DFT results

## trigonal CuPtIr (P3m1)
DFT-PBE results
theoretical energy band gap: 0.00 eV

## AgPt2O5 (C2/c)
DFT-r2SCAN results
degree of spin polarisation of a current flowing in the best direction: 27 %
maximum altermagnetic spin splitting: 0.17 eV
average altermagnetic spin splitting: 0.033 eV
altermagnetic (AM) stabilisation energy ΔE = min(E$_{non}$-AM) − min(E$_{AM}$): -7.3 meV per magnetic atom

## hexagonal-diamond Ge, relaxed from the hexagonal diamond structure
PET-OMAD-S (machine-learned potential) results
elastic modulus C$_{44}$: 37.02 GPa
Hill-averaged Poisson ratio: 0.218
empirical Vickers hardness estimate: 6.322 GPa
polycrystalline longitudinal sound velocity: 4.684 km/s
S-wave velocity of the polycrystalline material: 2.812 km/s
Debye temperature derived from elastic moduli: 326.7 K
expt.: Ge (Fd-3m): longitudinal speed of sound = 5.41 km/s, transverse speed of sound = 3.18 km/s (298 K, quasi-isotropic); Ge (diamond, Fd-3m): Poisson's ratio = 0.27 (300 K), Knoop hardness = 800 kgf/mm² (298 K), Debye temperature = 374 K (300 K)

## trigonal Ga$_3$Y$_2$Li (P3m1)
DFT-PBEsol results
electrical resistivity at 300 K: 42.7 μΩ·cm

## monoclinic La$_4$BiO$_9$S$_3$H (Pc)
DFT-r2SCAN results
formation enthalpy: -2.61 eV/atom

## TlBiS2 (R-3m)
LAK results
mean atomic volume: 29.0 Å³ per atom
expt.: volume = 26.59 Å³/atom (295 K, diffraction)

## cubic YbLa (Pm-3m)
isotropic Eliashberg theory in r2SCAN results
isotropic Eliashberg T$_c$ (r2SCAN): 3.1 K

## C15 Zn$_2$Zr, uniaxially strained by -1% along [001]
DFT-r2SCAN results
mean atomic volume: 16.4 Å³ per atom
expt.: unstrained Zn2Zr (Fd-3m): volume = 16.86 Å³/atom (diffraction)

## rhombohedral InNaO$_2$ (R-3m), uniaxially strained by +0.5% along [0001]
DFT-PBEsol results
lowest Γ-point phonon frequency excluding acoustic modes (imaginary reported as negative): 144.2 1/cm
average lattice thermal conductivity at room temperature: 9.964 W/m-K
κ$_L$ perpendicular to c at room temperature: 12.71 W/m-K
mean phonon thermal conductivity κ$_{ph}$ at room temperature, excluding phonon-isotope scattering: 9.975 W/m-K

## rhombohedral Y$_2$P (R-3m)
r2SCAN+rVV10 results
mean atomic volume: 27.4 Å³ per atom

## monoclinic VCr$_4$TlS$_8$ (C2/m)
DFT-r2SCAN results
mean atomic volume: 18.6 Å³ per atom

## skutterudite IrSb$_3$
DFT-r2SCAN results
mean atomic volume: 25.4 Å³ per atom
expt.: volume = 24.73 Å³/atom (diffraction)